{"compound": "AlH₃", "space_group": "#227", "system": "300 K", "method": "r2SCAN meta-GGA", "lattice contribution to the thermal conductivity [W/(m K)]": 36, "isotope-pure lattice thermal conductivity (LTC) [W/(m K)]": 36, "polycrystalline lattice thermal conductivity (100 nm grain size) [W/(m K)]": 17, "lattice component of thermal diffusivity [mm²/s]": 26, "C_V [MJ/(m³ K)]": 1.40, "heat-capacity-weighted anharmonic phonon linewidth as a percentage of frequency": 0.92}
{"compound": "Al₂S₂Se", "space_group": "#12", "method": "PBEsol+D3", "theoretical bandgap [eV]": 1.95}
{"compound": "Ga₀.₅₆Al₀.₃₆Sn₀.₀₈O₁.₅₄ glass", "method": "r2SCAN+rVV10", "remark": "a learned potential made the glass", "density [g/cm³]": 4.709, "elastic modulus (E) [GPa]": 138.009, "cation coordination number (mean)": 4.740, "bond length (mean) [angstrom]": 1.884, "formation energy relative to the pure elements [eV/atom]": -2.408}
{"compound": "V₁₅W", "space_group": "#221", "system": "spin polarization neglected", "method": "r2SCAN meta-GGA", "E_form [eV/atom]": -0.01}
{"compound": "LiBeSb", "space_group": "#186", "method": "DFT (PBEsol)", "remark": "without LO-TO splitting", "maximum zone-center phonon frequency (no LO-TO splitting) [1/cm]": 462}
{"compound": "CS₂", "space_group": "#136", "system": "at a pressure of 2 GPa", "measured": "CS2 (Cmce) at ambient pressure: highest zone-centre phonon 1530 cm⁻¹ (ATR infrared)", "method": "DFT-LDA", "remark": "without LO-TO splitting", "maximum zone-center phonon frequency (no LO-TO splitting) [1/cm]": 1529}
{"compound": "wulfenite (PbMoO4)", "space_group": "I41/a", "measured": "volume 14.90 Å³/atom (diffraction)", "method": "r2SCAN+rVV10", "average volume per atom [Å³/atom]": 14.7}
{"compound": "Hg3(BO3)2", "space_group": "R-3c", "method": "r2SCAN+rVV10", "Hg 5d PDOS per atom integrated over occupied states": 9.8, "VBM-referenced center of mass of the occupied Hg 5d partial DOS [eV]": -4.83, "B 2p PDOS per atom integrated over occupied states": 1.0, "VBM-referenced center of mass of the occupied B 2p partial DOS [eV]": -4.12, "O 2p PDOS per atom integrated over occupied states": 5.0, "VBM-referenced center of mass of the occupied O 2p partial DOS [eV]": -2.75}
{"compound": "Ba₂AuZn₃Ga₄", "space_group": "#115", "method": "r2SCAN meta-GGA", "hyperbolic spectral bandwidth Δ(ħω) [eV]": 0.00, "mean imaginary part of the interband dielectric function from 800 to 2500 nm": 29}
{"compound": "FeRh₂Zn", "space_group": "#123", "method": "r2SCAN meta-GGA", "imaginary part of the interband dielectric function at 0.5 eV": 11, "imaginary part of the interband dielectric function at 0.75 eV": 10, "imaginary part of the interband dielectric function at 1 eV": 20, "imaginary part of the interband dielectric function at 1.25 eV": 26, "imaginary part of the interband dielectric function at 1.5 eV": 30, "imaginary part of the interband dielectric function at 2 eV": 26}
{"compound": "Rh5SnGe", "space_group": "P4/mmm", "method": "r2SCAN meta-GGA", "hyperbolic spectral bandwidth Δ(ħω) [eV]": 0.00, "mean imaginary part of the interband dielectric function from 800 to 2500 nm": 54}
{"compound": "Pd3B", "space_group": "Pnma", "method": "r2SCAN meta-GGA", "bulk modulus K [GPa]": 192}
{"compound": "Sr5Al2As6", "space_group": "Pbam", "method": "HSE06 hybrid DFT", "theoretical E_g (direct) [eV]": 0.83, "bandgap calculated with spin–orbit coupling (SOC) [eV]": 0.82}
{"compound": "MgZnSeS", "space_group": "#156", "system": "n-type carriers", "method": "HSE06 with spin–orbit coupling", "Seebeck coefficient at room temperature and a carrier concentration of 1e+18 cm⁻³ [μV K⁻¹]": -277, "Seebeck coefficient at room temperature and a carrier concentration of 1e+19 cm⁻³ [μV K⁻¹]": -109, "Seebeck coefficient at room temperature and a carrier concentration of 1e+20 cm⁻³ [μV K⁻¹]": -28}
{"compound": "Y₆FeBr₁₀", "space_group": "#2", "method": "r2SCAN+rVV10", "average volume per atom [Å³/atom]": 30.1}
{"compound": "Li2Mg8Ni", "space_group": "C2/m", "method": "r2SCAN meta-GGA", "imaginary part of the interband dielectric function at 3 eV": 6.2, "imaginary part of the interband dielectric function at 5 eV": 1.2}
{"compound": "LuAgO", "space_group": "P4/nmm", "method": "HISS", "remark": "without LO-TO splitting", "maximum zone-center phonon frequency (no LO-TO splitting) [1/cm]": 579}
{"compound": "BaIn₂Al₂", "space_group": "#139", "method": "r2SCAN meta-GGA", "EFG V_zz (Ba) [×10²¹ V/m²]": 3.31, "η of the EFG at Ba": 0.00, "magnitude of e²qQ/h at the Ba site [MHz]": 18.9, "frequency of the uppermost Ba NQR line [MHz]": 9.43, "EFG V_zz (In) [×10²¹ V/m²]": -11.2, "η of the EFG at In": 0.00}
{"compound": "Rb₂U(PO₄)₂", "space_group": "#147", "method": "r2SCAN+U", "electron band mass [m_e]": 13.00}
{"compound": "In4AsP3", "space_group": "P-43m", "system": "In vacancy, in the growth that favours it most", "method": "r2SCAN+rVV10 with HSE06 band edges", "formation energy with the Fermi level at midgap [eV]": 2.67}
{"compound": "Tl₄GaBr₅", "space_group": "#139", "method": "r2SCAN+rVV10", "electron effective mass in the ab plane [m_e]": 0.37, "electron effective mass along c [m_e]": 0.46}
{"compound": "NpAsSe", "space_group": "#11", "method": "r2SCAN meta-GGA", "normalized first moment of the occupied As 4p projected density of states about E_F [eV]": -3.17, "Se 4p PDOS per atom integrated over occupied states": 4.4, "normalized first moment of the occupied Se 4p projected density of states about E_F [eV]": -3.24}
{"compound": "MgHg4S5", "space_group": "I-4m2", "system": "(001) surface, ending in half a plane of Hg over S, Hg, S, Hg, S and Hg and, on the other side, ending in half a plane of Hg over S and Mg", "method": "r2SCAN+rVV10", "mean E_surf [J/m²]": 0.34, "average isotropic surface stress (positive = tensile) [N/m]": 0.1}
{"compound": "Sn₂Ge₉C", "space_group": "#156", "method": "SevenNet-0 (machine-learned potential)", "remark": "doubtful: it relaxed to a cell whose proportions differ from the given one's by over 8%", "shear modulus (VRH average) [GPa]": 7.91, "aggregate Young's modulus Y (VRH) [GPa]": 22.44, "c11 [GPa]": 46.46, "c12 [GPa]": 38.00, "c13 [GPa]": 45.68, "c33 [GPa]": 97.01}